compound; space group; system; theory; remark; result; measured
CdMg14CuO16; #47; -; r²SCAN+U; -; mean atomic volume 9.6 Å³ per atom; -
NASICON-type RbZr2P3O12; -; hydrogen interstitial (H_i), optimal growth conditions for forming the defect; r²SCAN with HSE06 band edges; -; formation energy with the Fermi level at midgap 1.25 eV; -
NbZrN2; #194; (20-23) face; r²SCAN; -; γ_surf 1.71 J m-2; -
GaSnAgF6; #143; +1.5% equibiaxial strain in (0001); LDA; -; theoretical energy gap 3.55 eV; -
In2Au4AsBi; #139; -; PET-OMat-S (machine-learned potential); doubtful: it relaxed to a cell whose proportions differ from the given one's by over 8%; mean atomic volume 23.6 Å³ per atom; -
ZrCuKSe3; #63; -; HSE06 + SOC; -; "thermoelectric power of the undoped crystal parallel to the a axis at 600 K -37 uV/K; thermoelectric power of the undoped crystal parallel to the a axis at 900 K -69 uV/K; Seebeck coefficient Sc of the undoped material at 600 K 832 uV/K; Seebeck coefficient Sc of the undoped material at 900 K 608 uV/K"; -
Ga3Ir2Mg2; #12; -; r²SCAN; -; elastic stiffness C46 7.8 GPa; -
Cu2LuYTe4; #10; -; r²SCAN; -; frequency of the lowest Γ-point optical mode (negative values denote imaginary frequencies) 45.53 cm-1; -
WScN3; #11; T/K = 600; r²SCAN; -; "median mean free path of heat-carrying phonons 16 nm; median group velocity vg of the heat carriers 3.0 km s⁻¹; median relaxation time of heat-carrying phonons 5.5 ps"; -
Cu2GaPSe4; I-42m; -; r²SCAN; -; frequency of the lowest Γ-point optical mode (negative values denote imaginary frequencies) 43.22 cm-1; -
MgCa2AsN; #123; -; r²SCAN; -; "4s-projected electron count per As site in the occupied bands 1.8; occupied As 4s band center relative to the Fermi level -10.09 eV; 4p-projected electron count per As site in the occupied bands 4.9; occupied As 4p band center relative to the Fermi level -1.97 eV; 2p-projected electron count per N site in the occupied bands 5.0; occupied N 2p band center relative to the Fermi level -2.45 eV"; -
PtCuLa2O6; #14; -; r²SCAN+U; -; "Bader volume averaged over La sites 17.4 Å^3; Bader volume averaged over Cu sites 8.7 Å^3; Bader volume averaged over Pt sites 12.2 Å^3; Bader volume averaged over O sites 11.8 Å^3"; -
MnCa2SbO6; #2; T/K = 300; r²SCAN+U; -; "phonon frequency at 50% of cumulative κ_lat (grain size 100 nm) 90 cm-1; phonon frequency at 90% of cumulative κ_lat (grain size 100 nm) 300 cm-1"; -
NbAlBa2O6; #225; potassium replacing barium (KBa); DD-RSH-CAM; -; "(0/+) defect level above the top of the valence band 1.06 eV; (0/+) defect level below the bottom of the conduction band 4.50 eV; (-/0) defect level above the top of the valence band 1.19 eV; (-/0) defect level below the bottom of the conduction band 4.37 eV"; -
Ba2AcPuO6; P21/c; -; r²SCAN+U; -; "mean atoms-in-molecules (AIM) charge on Ba 1.57 e; mean atoms-in-molecules (AIM) charge on Ac 2.23 e; mean atoms-in-molecules (AIM) charge on Pu 2.57 e; mean atoms-in-molecules (AIM) charge on O -1.32 e"; -
Co4Fe; #139; -; r²SCAN; -; "imaginary part of the interband dielectric function at 3 eV 18; imaginary part of the interband dielectric function at 5 eV 4.3"; -
HfZrTiTe6; P3m1; Bi substituting for Hf, 1 in 4; HSE06+D3(BJ); -; energy of substitution 3.48 eV; -
thiospinel CoNi2S4; -; -; r²SCAN; -; "CIE L* 75; a* value -2; CIELAB b* 1; chroma (C*ab) 2"; -
BiMgFeO5; P21/c; -; HSE06; -; "maximum absolute site-projected moment within Fe spheres 3.89 Bohr magnetons; maximum absolute site-projected moment within O spheres 0.16 Bohr magnetons"; -
Sr3As4; #43; -; HSE06 + SOC; -; "intrinsic Seebeck coefficient at 600 K -513 uV/K; intrinsic Seebeck coefficient at 900 K -374 uV/K"; -
ScGa4AlP6; P3m1; -; r²SCAN+SOC; -; harmonic average of the effective mass of holes over crystal directions 0.387 m0; -
Si15C85 glass (at.%, 2.106 g/cm3); -; -; r²SCAN+rVV10; a learned potential made the glass; "Cahill minimum lattice thermal conductivity at 300 K 1.6 W m-1 K-1; Cahill–Pohl κ_min(T → ∞) 2.4 W m-1 K-1; longitudinal acoustic velocity 10.1 km s⁻¹; transverse elastic wave velocity 5.94 km s⁻¹"; -
Os3Ca2B5; #5; -; r²SCAN; metallic, and in good metals electrons carry most of the heat; "bulk-to-shear modulus ratio 2.39; speed of longitudinal sound waves 5.49 km s⁻¹; shear wave velocity 2.85 km s⁻¹; average sound velocity 3.19 km s⁻¹; TD 394 K; minimum lattice contribution to the thermal conductivity 1.1 W m-1 K-1"; -
famatinite Cu3SbS4; I-42m; +1% uniaxial strain along [001]; PET-OMAD-S (machine-learned potential); -; mean atomic volume 19.0 Å³ per atom; unstrained Cu3SbS4 (I-42m): volume 19.49 Å³/atom (diffraction)